DFT results

Within HSE06 hybrid DFT, WLi2F6 (P42/mnm) is found to have a calculated lowest direct bandgap of 2.16 eV. Within r2SCAN+SOC, holes in Sr2BN2Cl (Pnma) is found to have a maximum PF/τ at 300 K of 12 ×10¹⁰ W/(m K² s). Within r2SCAN+U, nickel metavanadate (C2/m) (at 300 kelvin) is found to have a frequency at 50% cumulative lattice thermal conductivity for 100 nm grains of 106 cm^-1 and a frequency at 90% cumulative lattice thermal conductivity for 100 nm grains of 580 cm^-1. Within r2SCAN meta-GGA, Pt5Pd2Zr (I4/mmm) (remark: metallic, and in good metals electrons carry most of the heat) is found to have a κe (Wiedemann–Franz, 300 K) of 28 W/(m·K), a bulk/shear modulus ratio of 3.19, a compressional wave velocity of 4.34 km s⁻¹, a sound velocity vT (shear mode) of 2.04 km s⁻¹, an average sound velocity of 2.29 km s⁻¹, a Debye temperature TD of 273 K and a glass limit of κ_lat of 0.75 W/(m·K). The point defect Al_Mg in Ga2MgGeN4 (I-42m) (at the allowed chemical potentials that minimize its formation energy) was studied in r2SCAN with HSE06 band edges, where its formation energy at the VBM for charge state +1 equals -1.67 eV and its formation energy at the VBM for charge state 0 equals 1.73 eV. TaNaCs2Se4 (Fddd) was studied in r2SCAN+rVV10, where its cesium electric field gradient (Vzz) equals 4.86 ×10²¹ V/m², its EFG asymmetry parameter η at the Cs site equals 0.47, its absolute value of eQV_zz/h at the cesium nucleus equals 0.403 MHz, its highest-frequency Cs NQR line equals 0.084 MHz, its sodium electric field gradient (Vzz) equals -1.10 ×10²¹ V/m² and its EFG asymmetry parameter η at the Na site equals 0.12. Within r2SCAN meta-GGA, Pd4Ba2Sb3P (P-4m2) is found to have a density of states at the Fermi energy including spin-orbit interaction of 0.54 per eV per atom. Sn4Fe (P4/mmm) was studied in r2SCAN meta-GGA, where its magnetic moment equals 0.00 μ_B/atom. Within DFT (PBEsol), AlCd2CuS4 (I-4) (fixed CuHg2AlS4 cell) is found to have a lowest optical-branch frequency at the BZ center (negative for an imaginary mode) of 62.24 cm^-1. Sn4Rh2Y3 (C2/m) was studied in r2SCAN meta-GGA, where its volume-normalised absorption cross-section of a small spherical particle in water over 400–700 nm equals 15 μm²/μm³ and its volume-normalised absorption cross-section of a small spherical particle in water over 700–1350 nm equals 5.9 μm²/μm³. Sr2Mn3H2P4O16 (P21/c) was studied in HSE06 hybrid DFT, where its calculated energy gap equals 5.24 eV. Within r2SCAN meta-GGA, VNiSe4 (P2/m) is found to have a TC of 317 K, a mean-field ordering temperature of 454 K, a Curie-Weiss temperature θCW of 454 K and a magnon energy bandwidth of 260 meV. Ga2RhMg (Cmcm) was studied in r2SCAN meta-GGA, where its formation energy from the elements equals -0.53 eV/atom. ZnGa4Al4 (I4/mmm) was studied in r2SCAN meta-GGA, where its interband contribution to ε2 at 0.5 eV equals 208, its interband contribution to ε2 at 0.75 eV equals 98, its interband contribution to ε2 at 1 eV equals 57, its interband contribution to ε2 at 1.25 eV equals 53, its interband contribution to ε2 at 1.5 eV equals 44 and its interband contribution to ε2 at 2 eV equals 19. Ir12Ru3Co (P4/mmm) was studied in r2SCAN meta-GGA, where its shortest Ru–Ir bond length equals 2.67 Å, its shortest Co–Ir bond length equals 2.69 Å and its nearest-neighbour Ir–Ir distance equals 2.69 Å. Within r2SCAN meta-GGA, CrInMnS4 (Imma) (at 300 kelvin) is found to have a phonon thermal conductivity (κph) of 8.7 W/(m·K), a κL (isotopically pure) of 8.8 W/(m·K), a κ_lat (grain size 100 nm) of 3.9 W/(m·K), a lattice thermal diffusivity (D_lat) of 4.7 mm²/s, a constant-volume volumetric heat capacity ρc_v of 1.85 MJ/(m³ K) and a specific-heat-weighted anharmonic phonon linewidth in percent of frequency of 1.2. Within r2SCAN meta-GGA, amorphous Al62Si28Zr10 oxide (remark: a learned potential made the glass) is found to have a static relative permittivity εr of 8.405. Within r2SCAN meta-GGA, Gd3BiO7 (P-1) is found to have an average Bader volume per Gd atom of 14.7 Å^3, an average Bader volume per Bi atom of 12.9 Å^3 and an average Bader volume per O atom of 14.4 Å^3. strontium carbonate (R3m) (under uniaxial strain of +2% in the [1-100] direction) was studied in PBEsol+D3(BJ), where its volume per atom equals 12.1 Å^3/atom. Experiment gives unstrained SrCO3 (Pnma) a volume of 12.95 Å³/atom (diffraction). A (1 0 0)-oriented surface of Tl2GdCa (P4/mmm) was studied in RPBE (remark: on the GdTl side of (100), next to Ca and Gd), where its dissociation barrier of adsorbed N2 (RPBE) equals 0.82 eV and its RPBE transition-state energy for N2 dissociation equals 0.17 eV. InYLi2SeS3 (Pm) was studied in r2SCAN meta-GGA, where its reciprocal of the direction-averaged inverse hole effective mass equals 0.516 m_e. Within PET-MAD-S 1.6 (machine-learned potential), Cu2La2Ba2Se3S3 (P-1) (2/2 superlattice) is found to have an incompressibility of 46 GPa. CuAgPO4 (I-4) was studied in r2SCAN meta-GGA, where its electron DOS mass mde equals 3.5 m_e, its conduction-band effective DOS at 300 K equals 1.7e+20 cm⁻³, its energy separation to the next conduction band of the same spin equals 0.14 eV, its hole effective mass mp* equals 5.6 m_e, its hole density-of-states effective mass equals 12 m_e and its NV (300 K) equals 1.1e+21 cm⁻³. Within GW (G0W0@HSE06), Sr3CaSn2O8 (Pm) is found to have a calculated energy gap of 4.88 eV. Cr2V2C3 (C2/m) was studied in r2SCAN meta-GGA, where its average frequency weighted by the V partial VDOS equals 281 cm^-1, its average frequency weighted by the Cr partial VDOS equals 259 cm^-1 and its average frequency weighted by the C partial VDOS equals 628 cm^-1. BiAg5Ba2Se2S4 (C2/m) was studied in rev-vdW-DF2 (remark: doubtful: it includes the strain energy of another functional's geometry), where its alloy formation enthalpy from the C2/m parent compounds Ba2Ag5BiS6 and Ba2Ag5BiSe6 equals 3.4 meV atom⁻¹. Within r2SCAN meta-GGA, Ni2Co7La3 (R-3m) is found to have a worst-axis ρ0λ of 157 ×10⁻¹⁶ Ω m² and a current spin polarisation P of 14 %. Zn2Pt2CaSr (P-3m1) was studied in r2SCAN meta-GGA, where its real part of the dielectric function at 633 nm equals -4.2 and its imaginary dielectric function ε2(633 nm) equals 17. Within r2SCAN+rVV10, P-6m2 TaN(11-20) on P63/mmc ZrNi3(10-10) is found to have a work of separation per unit area of 4.52 J/m^2, a shortest interatomic distance across the interface of 2.17 Å and a contact potential difference Φ(TaN) − Φ(ZrNi3) of 0.905 eV. Y3Te4 (R-3m) was studied in vdW-DF-cx, where its volume per atom equals 31.7 Å^3/atom. Within r2SCAN meta-GGA, MoW6V5 (Immm) is found to have an interband contribution to ε2 at 0.5 eV of 49, an interband contribution to ε2 at 0.75 eV of 34, an interband contribution to ε2 at 1 eV of 30, an interband contribution to ε2 at 1.25 eV of 30, an interband contribution to ε2 at 1.5 eV of 29 and an interband contribution to ε2 at 2 eV of 24. Zn2PtNiZr2Mg2 (P-4m2) was studied in r2SCAN meta-GGA, where its absolute value of eQV_zz/h at the zirconium nucleus equals 6.80 MHz, its highest-frequency Zr NQR line equals 1.80 MHz, its nickel electric field gradient (Vzz) equals 0.17 ×10²¹ V/m², its EFG asymmetry parameter η at the Ni site equals 0.00, its absolute value of eQV_zz/h at the nickel nucleus equals 0.682 MHz and its highest-frequency Ni NQR line equals 0.341 MHz.